Computed values

crystal	space group	system	theory	result	experiment
ordered Hg₀.₅Cd₀.₅S	#156	-	Stillinger-Weber (force field)	shear modulus (Hill average) 32.37 GPa; Young's modulus (Hill average) 83.23 GPa; elastic constant C11 110.1 GPa; elastic constant C12 43.64 GPa; elastic constant C13 39.90 GPa; elastic constant C33 115.4 GPa	-
HfTa3C4	Pm-3m	-	PET-OMAD-S (machine-learned potential)	shear modulus (Hill average) 161.2 GPa; Young's modulus (Hill average) 407.9 GPa; highest zone-centre vibration of the computed cell 658.4 cm⁻¹; energy of mixing from TaC and HfC in the Fm-3m structure -23.20 meV/atom; Poisson's ratio (Hill average) 0.265; longitudinal speed of sound in a polycrystal 5.949 km/s	-
Mo2AsP	P-6m2	-	PET-OMAD-S (machine-learned potential)	shear modulus (Hill average) 104.3 GPa; Young's modulus (Hill average) 266.8 GPa; elastic constant C11 278.1 GPa; elastic constant C12 118.8 GPa; elastic constant C13 165.0 GPa; elastic constant C33 407.7 GPa	-
rock-salt YN	-	-	PBEsol	shear modulus (Hill average) 128.7 GPa; Young's modulus (Hill average) 308.6 GPa; elastic constant C11 348.2 GPa; elastic constant C12 82.39 GPa; elastic constant C44 125.9 GPa; Poisson's ratio (Hill average) 0.199	-
fergusonite LaNbO4	C2/c	-	PET-OMAD-S (machine-learned potential)	shear modulus (Hill average) 34.95 GPa; Young's modulus (Hill average) 95.34 GPa; Poisson's ratio (Hill average) 0.364; longitudinal speed of sound in a polycrystal 5.281 km/s; transverse speed of sound in a polycrystal 2.441 km/s; elastic Debye temperature 340.0 K	-
TiPtSi	#216	-	PBEsol	shear modulus (Hill average) 73.89 GPa; Young's modulus (Hill average) 195.0 GPa; elastic constant C11 246.9 GPa; elastic constant C12 147.1 GPa; elastic constant C44 96.15 GPa	-
cristobalite-type BAsO₄	#82	-	PBEsol	shear modulus (Hill average) 40.64 GPa; Young's modulus (Hill average) 96.70 GPa; elastic constant C11 113.3 GPa; elastic constant C12 -11.98 GPa; elastic constant C13 44.15 GPa	-
CaHfIrZn	#216	-	PET-MAD-S 1.6 (machine-learned potential)	shear modulus (Hill average) 26.15 GPa; Young's modulus (Hill average) 72.44 GPa; elastic constant C11 155.8 GPa; elastic constant C12 80.05 GPa; elastic constant C44 20.33 GPa; Poisson's ratio (Hill average) 0.385	-
CoCuAl3	P3m1	-	EAM (force field)	shear modulus (Hill average) 15.87 GPa; Young's modulus (Hill average) 44.95 GPa; elastic constant C11 113.4 GPa; elastic constant C12 97.09 GPa; elastic constant C13 64.77 GPa; elastic constant C33 127.8 GPa	-
w-InN	-	+1.5% biaxial strain parallel to (0001)	PBEsol	shear modulus (Hill average) 54.38 GPa; Young's modulus (Hill average) 142.4 GPa; elastic constant C11 204.8 GPa; elastic constant C12 94.69 GPa; elastic constant C13 81.67 GPa; elastic constant C33 196.6 GPa	InN (P63mc): C11 = 225 GPa (film, grazing-incidence inelastic x-ray scattering), C13 = 108 GPa (film, grazing-incidence inelastic x-ray scattering), C33 = 265 GPa (film, grazing-incidence inelastic x-ray scattering); unstrained InN (P63mc): C12 = 104 GPa (298 K)
rock-salt TlCl	-	-	PET-OMAD-S (machine-learned potential)	shear modulus (Hill average) 6.09 GPa; Young's modulus (Hill average) 16.78 GPa; elastic constant C11 49.88 GPa; elastic constant C12 9.03 GPa; elastic constant C44 1.85 GPa; Poisson's ratio (Hill average) 0.377	TlCl (CsCl type, Pm-3m): Poisson's ratio = 0.33 (300 K, Hill average from single-crystal constants, ultrasonic pulse); TlCl (Pm-3m): shear modulus = 9.2 GPa, Young's modulus = 25 GPa
Al₄C₂TeSe	#160	-	PET-OMAD-S (machine-learned potential)	shear modulus (Hill average) 36.65 GPa; Young's modulus (Hill average) 94.09 GPa; elastic constant C11 165.4 GPa; elastic constant C12 46.28 GPa; elastic constant C13 33.91 GPa; elastic constant C33 109.2 GPa	-
In2AlP2As	P3m1	-	PET-MAD-S 1.6 (machine-learned potential)	shear modulus (Hill average) 32.71 GPa; Young's modulus (Hill average) 84.16 GPa; elastic constant C11 113.8 GPa; elastic constant C12 44.45 GPa; elastic constant C13 36.15 GPa; elastic constant C33 130.5 GPa	-
HgS	#186	-	PBEsol	shear modulus (Hill average) 15.71 GPa; Young's modulus (Hill average) 43.34 GPa; elastic constant C11 82.78 GPa; elastic constant C12 53.06 GPa; elastic constant C13 43.87 GPa; elastic constant C33 92.52 GPa	-
ordered Mg₂Sn₀.₅Si₀.₅	#123	-	PET-OMAD-S (machine-learned potential)	shear modulus (Hill average) 29.10 GPa; Young's modulus (Hill average) 72.18 GPa; highest zone-centre vibration of the computed cell 293.4 cm⁻¹; energy of mixing from Mg2Si and Mg2Sn in the Fm-3m structure 16.49 meV/atom; Poisson's ratio (Hill average) 0.240; longitudinal speed of sound in a polycrystal 5.411 km/s	-
In2GaN3	I-4m2	-	PBEsol	shear modulus (Hill average) 64.90 GPa; Young's modulus (Hill average) 170.0 GPa; elastic constant C11 256.9 GPa; elastic constant C12 62.85 GPa; elastic constant C13 124.9 GPa; elastic constant C33 202.8 GPa	-
tetragonal PbTiO3	P4mm	-	PBEsol	shear modulus (Hill average) 42.69 GPa; Young's modulus (Hill average) 107.5 GPa; elastic constant C11 242.4 GPa; elastic constant C12 103.8 GPa; elastic constant C13 73.19 GPa	Young's modulus = 81 GPa (298 K), C11 = 235 GPa (single crystal, Brillouin scattering), C12 = 97 GPa (perovskite, 300 K, Brillouin scattering), C13 = 99 GPa (single crystal, Brillouin scattering)
hexagonal Li₃Sb	#194	-	PET-OMAD-S (machine-learned potential)	shear modulus (Hill average) 23.10 GPa; Young's modulus (Hill average) 54.62 GPa; elastic constant C11 73.63 GPa; elastic constant C12 15.42 GPa; elastic constant C13 1.56 GPa; elastic constant C33 74.22 GPa	-
c-BP	-	uniaxial strain ε = -3% along [111]	PBEsol	shear modulus (Hill average) 169.1 GPa; Young's modulus (Hill average) 388.8 GPa; energy relative to the unstrained cell 14.65 meV/atom; uniaxial stress, positive in tension -13.15 GPa; Poisson's ratio (Hill average) 0.149	unstrained BP (F-43m): shear modulus = 136 GPa, Young's modulus = 324 GPa, Poisson's ratio = 0.19
delafossite CuAlO₂	#166	-	PBEsol	shear modulus (Hill average) 83.18 GPa; Young's modulus (Hill average) 216.8 GPa; elastic constant C11 302.0 GPa; elastic constant C12 78.02 GPa; elastic constant C13 96.38 GPa	-
hexagonal La₂O₂S	-	-	PET-OMAD-S (machine-learned potential)	shear modulus (Hill average) 41.69 GPa; Young's modulus (Hill average) 108.9 GPa; elastic constant C11 162.4 GPa; elastic constant C12 69.90 GPa; elastic constant C13 58.12 GPa; elastic constant C33 149.8 GPa	-
ordered InP₀.₅Sb₀.₅	#115	-	PET-MAD-S 1.6 (machine-learned potential)	shear modulus (Hill average) 24.39 GPa; Young's modulus (Hill average) 63.36 GPa; elastic constant C11 90.88 GPa; elastic constant C12 25.06 GPa; elastic constant C13 41.41 GPa; elastic constant C33 74.95 GPa	-
GaAl₂N₂Sb	#4	-	PET-OMat-S (machine-learned potential)	shear modulus (Hill average) 59.86 GPa; Young's modulus (Hill average) 152.6 GPa	-
ZrTaGe₂	#166	-	PET-OMAD-S (machine-learned potential)	shear modulus (Hill average) 57.04 GPa; Young's modulus (Hill average) 150.3 GPa; elastic constant C11 212.2 GPa; elastic constant C12 84.50 GPa; elastic constant C13 117.9 GPa; elastic constant C33 172.6 GPa	-
LaSc₃As₄	#221	-	LDA	shear modulus (Hill average) 51.79 GPa; Young's modulus (Hill average) 129.6 GPa; highest zone-centre vibration of the computed cell 259.1 cm⁻¹; Poisson's ratio (Hill average) 0.251; longitudinal speed of sound in a polycrystal 5.329 km/s; transverse speed of sound in a polycrystal 3.073 km/s	-
FeSi-type PdGa	-	-	PET-OMAD-S (machine-learned potential)	shear modulus (Hill average) 50.45 GPa; Young's modulus (Hill average) 135.4 GPa; elastic constant C11 215.3 GPa; elastic constant C12 106.1 GPa; elastic constant C44 47.87 GPa; Poisson's ratio (Hill average) 0.342	-
epsilon-ZrH2	I4/mmm	at 5 GPa	PET-OMAD-S (machine-learned potential)	shear modulus (Hill average) 30.66 GPa; Young's modulus (Hill average) 86.40 GPa; elastic constant C11 222.9 GPa; elastic constant C12 130.6 GPa; elastic constant C13 139.2 GPa; elastic constant C33 171.3 GPa	-
layered LiRhO₂	-	-	PET-OMAD-S (machine-learned potential)	shear modulus (Hill average) 48.45 GPa; Young's modulus (Hill average) 128.2 GPa; elastic constant C11 244.7 GPa; elastic constant C12 116.2 GPa; elastic constant C13 71.32 GPa; elastic constant C33 141.9 GPa	-
antifluorite K₂O	#225	-	PET-OMAD-S (machine-learned potential)	shear modulus (Hill average) 12.49 GPa; Young's modulus (Hill average) 32.98 GPa; elastic constant C11 63.06 GPa; elastic constant C12 14.32 GPa; elastic constant C44 7.71 GPa; Poisson's ratio (Hill average) 0.320	-
MgCN₂	#12	-	PBEsol	shear modulus (Hill average) 25.84 GPa; Young's modulus (Hill average) 71.59 GPa; highest zone-centre vibration of the computed cell 2146 cm⁻¹; Poisson's ratio (Hill average) 0.385; longitudinal speed of sound in a polycrystal 7.485 km/s; transverse speed of sound in a polycrystal 3.236 km/s	-
Mg2TiSiO6	R3	-	PBEsol	shear modulus (Hill average) 102.0 GPa; Young's modulus (Hill average) 258.6 GPa; highest zone-centre vibration of the computed cell 719.1 cm⁻¹; energy of mixing from MgTiO3 and MgSiO3 in the R-3 structure 28.15 meV/atom; Poisson's ratio (Hill average) 0.268; longitudinal speed of sound in a polycrystal 9.133 km/s	-
InBNP	R3m	-	PBEsol	shear modulus (Hill average) 75.95 GPa; Young's modulus (Hill average) 192.0 GPa; elastic constant C11 247.9 GPa; elastic constant C12 68.87 GPa; elastic constant C13 63.92 GPa; elastic constant C33 343.4 GPa	-